| compound | symmetry | functional | remark | B/G ratio | vl [km s⁻¹] | transverse speed of sound [km s⁻¹] | vm [km s⁻¹] | Debye temperature θD [K] | minimum lattice thermal conductivity [W m-1 K-1] | experimental value |
|---|---|---|---|---|---|---|---|---|---|---|
| La2SrS2F4 | I4/mmm | DFT-r2SCAN | - | 1.94 | 5.47 | 3.03 | 3.37 | 382 | 0.93 | - |
| ZnCuNi6 | P-6m2 | DFT-r2SCAN | metallic, and in good metals electrons carry most of the heat | 2.57 | 5.71 | 2.89 | 3.24 | 435 | 1.3 | - |
| CoMnB2 | Pmn21 | DFT-r2SCAN | metallic, and in good metals electrons carry most of the heat | 1.61 | 8.22 | 4.79 | 5.32 | 791 | 2.5 | - |
| CaF2 | P-62m | DFT-r2SCAN | - | 2.09 | 6.72 | 3.64 | 4.06 | 526 | 1.5 | CaF2 (Fm-3m): longitudinal speed of sound = 6.679 km/s (295.5 K, Hill average of single-crystal constants); CaF2 (fluorite, Fm-3m): transverse speed of sound = 3.62 km/s, Debye temperature = 474 K (calorimetric) |
| P2H | C2/m | r2SCAN+rVV10 | - | 1.47 | 4.53 | 2.71 | 2.99 | 348 | 0.84 | - |
| Ni4La2Ge3P | P4mm | DFT-r2SCAN | metallic, and in good metals electrons carry most of the heat | 2.05 | 5.00 | 2.72 | 3.03 | 352 | 0.88 | LaNi2P0.5Ge1.5 (alloy, I4/mmm): Debye temperature = 333.9 K (calorimetric, T^3 term of heat capacity) |
| Au3AgLa2Si4 | P-4m2 | DFT-r2SCAN | metallic, and in good metals electrons carry most of the heat | 2.49 | 4.32 | 2.21 | 2.48 | 272 | 0.66 | - |
| LaO(O2) | Cmcm | DFT-r2SCAN | - | 2.58 | 5.07 | 2.56 | 2.87 | 360 | 1.0 | - |
| Sn2V3Nb3 | R32 | DFT-r2SCAN | metallic, and in good metals electrons carry most of the heat | 2.88 | 5.14 | 2.50 | 2.81 | 325 | 0.85 | - |
| IrMnBiO6 | P42nm | r2SCAN+U | metallic, and in good metals electrons carry most of the heat | 2.81 | 5.16 | 2.54 | 2.85 | 372 | 1.1 | - |
| Ca6AgGa2 | P42/mnm | DFT-r2SCAN | metallic, and in good metals electrons carry most of the heat | 1.56 | 4.31 | 2.54 | 2.81 | 271 | 0.55 | - |
| Cr4Mn5O12 | P-1 | r2SCAN+U | - | 2.98 | 7.24 | 3.49 | 3.92 | 527 | 1.6 | - |
| AgCsPSe3 | P21/c | r2SCAN+rVV10 | - | 2.50 | 2.50 | 1.28 | 1.43 | 138 | 0.29 | - |
| GaSrBaGeN | P21/m | r2SCAN+rVV10 | - | 1.55 | 4.22 | 2.48 | 2.75 | 281 | 0.60 | - |
| C11H16NO5P | P21 | r2SCAN+rVV10 | - | 2.21 | 4.28 | 2.27 | 2.54 | 361 | 1.1 | - |
| Pb(OH)Br | Pnma | DFT-r2SCAN | - | 2.53 | 2.65 | 1.35 | 1.51 | 168 | 0.41 | - |
| C15H12F2O2 | P-1 | r2SCAN+rVV10 | - | 2.97 | 3.53 | 1.70 | 1.92 | 269 | 0.86 | - |
| vanadium tetrafluoride (VF4) | P21/c | r2SCAN+U+rVV10 | - | 1.21 | 4.18 | 2.62 | 2.89 | 375 | 1.0 | - |
| SrRuSi | P4/nmm | DFT-r2SCAN | metallic, and in good metals electrons carry most of the heat | 1.14 | 3.89 | 2.47 | 2.72 | 275 | 0.57 | - |
| Zr5InSi3 | P63/mcm | DFT-r2SCAN | metallic, and in good metals electrons carry most of the heat | 2.67 | 5.46 | 2.73 | 3.06 | 340 | 0.85 | - |
| CrZnAsO6 | P42nm | r2SCAN+U | - | 2.27 | 7.75 | 4.08 | 4.56 | 640 | 2.0 | - |
| Mn(HSO4)2·H2O | P21/c | r2SCAN+U+rVV10 | - | 1.41 | 4.57 | 2.76 | 3.05 | 420 | 1.2 | - |
| Sr3CoFe2O9 | C2/m | r2SCAN+U | metallic, and in good metals electrons carry most of the heat | 1.59 | 7.01 | 4.10 | 4.55 | 601 | 1.7 | - |
| La6Ge2SbSe3 | C2/m | r2SCAN+rVV10 | metallic, and in good metals electrons carry most of the heat | 1.70 | 4.34 | 2.49 | 2.77 | 264 | 0.53 | - |
| Ta2FeSe4 | C2/m | DFT-r2SCAN | metallic, and in good metals electrons carry most of the heat | 1.80 | 4.10 | 2.32 | 2.58 | 285 | 0.67 | - |
| GaMn4Ta | F-43m | DFT-r2SCAN | metallic, and in good metals electrons carry most of the heat | 1.63 | 4.96 | 2.88 | 3.20 | 402 | 1.1 | - |
| BaMg5Ga2 | Immm | DFT-r2SCAN | metallic, and in good metals electrons carry most of the heat | 1.45 | 4.79 | 2.87 | 3.17 | 323 | 0.68 | - |
| sodium orthotitanate (Na4TiO4) | P-1 | DFT-r2SCAN | - | 1.99 | 6.00 | 3.29 | 3.67 | 454 | 1.2 | - |
| La3CuZn3 | Imm2 | DFT-r2SCAN | metallic, and in good metals electrons carry most of the heat | 3.48 | 3.10 | 1.41 | 1.59 | 163 | 0.39 | - |
| W2V2Ti | P21/m | DFT-r2SCAN | metallic, and in good metals electrons carry most of the heat | 2.88 | 4.94 | 2.40 | 2.70 | 326 | 0.89 | - |
| Ga4Y2Sr6O15 | C2 | DFT-r2SCAN | - | 1.94 | 5.62 | 3.10 | 3.46 | 418 | 1.1 | - |
| Zr4Sr4O11 | P1 | DFT-r2SCAN | - | 1.78 | 6.81 | 3.86 | 4.29 | 522 | 1.3 | - |